According to DFT-r2SCAN, Cu$_4$Pd$_3$Ni$_2$ (space group C2/m) has a mean Bader charge (Ni) of 0.17 e, a mean Bader charge (Pd) of -0.33 e and a mean Bader charge (Cu) of 0.16 e.

At the r²SCAN+rVV10 level, K2Ag (space group P-3m1) shows a volume of 51.4 Å³ per atom.

According to r²SCAN+rVV10, CuLaBaSe$_3$ (space group Pnma) has an electron density of states mass of 0.68 m_e, an effective density of conduction states at 300 K of 1.4e+19 per cm³, a distance to the next conduction band of 0.31 eV, a hole mass of 1.4 m_e, a hole density of states mass of 1.9 m_e and an effective density of valence states at 300 K of 6.7e+19 per cm³.

At the r²SCAN+rVV10 with HSE06 band edges level, I4/mcm Nb5Si3(110) on R3m GeTe(11-20) (remark: this method failed a lab check: a barrier's change between two metals on one substrate) shows an electron barrier of 0.54 eV.

At the DFT-r2SCAN level, Ni$_3$Hf$_3$Sb$_4$ (space group I-43d) shows a static permittivity of 43.9.

According to DFT-r2SCAN, AlMn$_3$Ta$_2$ (space group P6$_3$/mmc) has a volume of 14.4 Å³ per atom.

According to evGW0, GaInTe$_3$ (space group Cc) has a calculated band gap of 1.73 eV.

At the r²SCAN+U level, CaMn2O4 (space group Cmcm) shows a net moment of 0.00 μB per atom.

According to GAM, B2 AlNi has a volume of 12.0 Å³ per atom. Experiment gives it a volume of 11.96 Å³/atom (diffraction).

According to r²SCAN+rVV10, the Pb$_6$S$_5$ (131) surface (space group C2/m) (Pb$_6$S$_5$-terminated, with Pb$_6$S$_5$ beneath) has a surface energy of 0.34 J/m².

According to DFT-r2SCAN, Zn$_6$PdMg (space group C2/m) (remark: elastically unstable) has an elastic constant (C46) of 12.9 GPa.

According to r²SCAN+rVV10, Hf$_2$Si(211) covered by Ru(0001) has a work of separation of 4.80 J/m², a shortest distance across of 2.33 Å and a contact potential of 0.884 eV.

According to DFT-r2SCAN, Cd$_2$Cu$_2$Sr$_3$As$_4$ (space group P-3m1) has an energy above hull of 13 meV/atom, a cohesive energy of 3.30 eV/atom and a density of 5.79 g/cm³.

According to rev-vdW-DF2, InB$_3$N$_2$P$_2$ (space group Pmm2) (+3% biaxial strain in the (010) plane) has an onset of strong absorption (10 per μm) of 0.928 eV, a reflectance at 589 nm of 35.79 %, a refractive index at 589 nm of 3.035, an extinction coefficient at 589 nm of 1.620, a refractive index at 193 nm of 3.086 and an extinction coefficient at 193 nm of 2.240.

According to r²SCAN+rVV10, Bi$_2$InZr$_2$ (space group P4/mbm) has an electrons per atom (filled shells, Zr 4d) of 3.2, a band centre from the Fermi level (filled shells, Zr 4d) of -1.90 eV, an electrons per atom (filled shells, In 5s) of 1.4, a band centre from the Fermi level (filled shells, In 5s) of -5.36 eV, an electrons per atom (filled shells, In 5p) of 1.9 and an electrons per atom (filled shells, Bi 6s) of 1.6.

According to r²SCAN+rVV10, K$_6$O$_2$IBr (space group P4/mmm) has a nearest neighbours (K–O) of 2.60 Å, a nearest neighbours (K–Br) of 3.64 Å and a nearest neighbours (K–I) of 3.68 Å.

According to r²SCAN+U, the Ni$_3$Nd$_4$O$_8$ (105) surface (space group I4/mmm) (O-terminated, with NiO and Nd beneath, from the bulk band edges) (remark: 4f levels left out) has a surface electron affinity of 3.60 eV.

At the r²SCAN+rVV10 level, GaP(110) covered by SrNb$_2$O$_6$(010) shows a work of separation of 0.58 J/m², a shortest distance across of 1.99 Å and an interface dipole of -1.15 eV.

At the DFT-r2SCAN level, GaIn$_2$Ag (space group Amm2) shows a colour CIELAB (L*) of 92, a colour CIELAB (a*) of 0.00, a colour CIELAB (b*) of 0.00 and a colour CIELAB (C*) of 0.00.

According to DD-RSH-CAM, a N vacancy in Ta$_3$O$_6$N (space group Cm) (site 2a at 0.94 0 0.79) (remark: further charges may be stable; By its imaginary polar vibration the perfect crystal would distort at 0 K, and these numbers are for the undistorted form) has a transition level above valence band (+3/+2) of 3.17 eV, a transition level below conduction band (+3/+2) of 1.04 eV, a transition level above valence band (+2/+1) of 3.42 eV and a transition level below conduction band (+2/+1) of 0.79 eV.

According to r²SCAN+rVV10 shifted to the HSE06 gap, Ca2AcPaSb4 (space group P2/m) has a calculated onset above band gap of 0.13 eV, an onset of direct absorption at 10 per μm of 1.16 eV, a direct absorption at 589 nm of 38 per μm and an efficiency of an ideal solar cell 0.5 μm thick by direct absorption of 11.8 %.

At the DFT-r2SCAN level, the Sr$_2$CuAs$_2$O$_8$ (310) surface (space group C2/m) (terminated by 3 O, with O beneath, from the bulk band edges) shows a surface ionization energy of 6.99 eV.

At the r²SCAN with spin–orbit coupling level, La$_2$Se$_2$S (space group Cmc2$_1$) shows a valence spin splitting of 0.00 meV, a valence spin splitting coefficient α of 0.08 eV Å and a conduction spin splitting of 0.00 meV.

At the r²SCAN+rVV10 level, the Sb$_3$AsSe$_6$ (001) surface (space group P2$_1$/m) (Se-terminated, with Sb and Se beneath) shows a mean surface energy of 0.22 J/m² and a mean tensile surface stress averaged over directions of 0.2 N/m.